DFT results

Formula	Space group	System	Method	Remark	Result	lab value
AuErO3	P21/m, monoclinic	-	DFT-r2SCAN	-	hole mass (along b) 1.1 m_e; hole mass (at 3° from [101]) 1.2 m_e; hole mass (at 28° from a) 7.0 m_e	-
C15H16N2O3S	P-1	-	r2SCAN+rVV10	-	electron density of states mass 13 m_e; effective density of conduction states at 300 K 1.2e+21 per cm³; distance to the next conduction band 0.00 eV; hole mass 35 m_e; hole density of states mass 13 m_e; effective density of valence states at 300 K 1.2e+21 per cm³	-
Zr5N6	C2/m	-	DFT-r2SCAN	-	formation energy -1.84 eV/atom	-
NaHS	P21/m	-	DFT-HSE06	-	theoretical band gap 4.34 eV	-
Nb2V4W5	P-1	-	DFT-r2SCAN	-	colour CIELAB (L*) 80; colour CIELAB (a*) 0.00; colour CIELAB (b*) 2; colour CIELAB (C*) 2	-
AuGeTe	P1, triclinic	-	r2SCAN+rVV10	-	band centre from the Fermi level (filled shells, Te 5s) -12.02 eV; electrons per atom (filled shells, Te 5p) 4.3; band centre from the Fermi level (filled shells, Te 5p) -3.64 eV	-
Zr4InC2Te	P-6m2	-	DFT-r2SCAN	-	elastic constant (C11) 254 GPa; elastic constant (C12) 65.9 GPa; elastic constant (C13) 73.9 GPa; elastic constant (C33) 245 GPa; elastic constant (C44) 91.3 GPa	-
PdCsI2Br6	C2, monoclinic	-	DFT-HSE06	-	theoretical least direct gap 1.33 eV	-
W3HfSe5Te3	P3m1, trigonal	-	r2SCAN+rVV10	-	formation energy -0.38 eV/atom	-
Ag3P11	Cm	(11-1) surface, ending in half a plane of Ag over P	DFT-r2SCAN	-	work function 4.87 eV	-
B2 AlTi	-	-	DFT-r2SCAN	-	density 3.895 g/cm³; mean distance to the nearest neighbour 2.747 Å; lattice constant a 3.172 Å; mean distance from the Ti site to its 8 nearest neighbours 2.747 Å	AlTi (P4/mmm): density 3.833 g/cm³ (alloy with 0.5% Cr)
RhHgCsF6	P312, trigonal	-	DFT-r2SCAN	-	volume 20.6 Å³/atom	-
BaGe2O5	Cmce, orthorhombic	-	DFT-r2SCAN	-	highest polar longitudinal frequency 890 cm-1	-
(0 1 0)-oriented Zn2SrF6 surface	C2/m, monoclinic	4.0 Å film	r2SCAN+SOC	-	theoretical smallest direct gap 5.417 eV	-
4H-SiC	-	at 15 GPa	PET-OMAD-S (machine-learned potential)	-	volume 9.7 Å³/atom	SiC (R3m) at ambient pressure: volume 10.36 Å³/atom (diffraction)
Sn2AgNiLa	P4/nmm, tetragonal	-	DFT-r2SCAN	-	states at the Fermi level per eV per atom of its element (La 5d) 0.52; states at the Fermi level per eV per atom of its element (La 4f) 0.088; states at the Fermi level per eV per atom of its element (Ni 3d) 0.43; states at the Fermi level per eV per atom of its element (Ag 4d) 0.055; states at the Fermi level per eV per atom of its element (Sn 5s) 0.037; states at the Fermi level per eV per atom of its element (Sn 5p) 0.31	-
YbRbSb	P4/nmm, tetragonal	-	r2SCAN+rVV10	-	electron effective mass 0.65 m_e	-
AlPt9La2	Cmmm, orthorhombic	-	DFT-r2SCAN	-	states at the Fermi level 0.48 per eV per atom	-
sulvanite-type VCu3Te4	-	point defect Mg_{Cu}	r2SCAN+rVV10 with HSE06 band edges	further charges may be stable	unpaired electrons (charge +1) 0.00; unpaired electrons (charge 0) 1	-
Mg4TaRh5	P4/mmm	-	DFT-r2SCAN	-	states at Fermi level with spin-orbit coupling 0.37 per eV per atom; cohesive energy with spin-orbit coupling 4.62 eV/atom	-
C10H7ClN2O2	P21	-	r2SCAN + spin-orbit coupling	-	valence spin splitting 0.00 meV; conduction spin splitting 0.00 meV	-
Bi2SnGa2	P4/mbm, tetragonal	-	r2SCAN+rVV10	-	resistivity times mean free path along worst axis 13.1 ×10⁻¹⁶ Ω m²	-
CdKAsBr6	P312, trigonal	-	DFT-HSE06	-	theoretical band gap 3.80 eV	-
AlAu6Sc5	Immm, orthorhombic	-	DFT-r2SCAN	-	permittivity at 633 nm (ε1) -2.5; permittivity at 633 nm (ε2) 9.8	-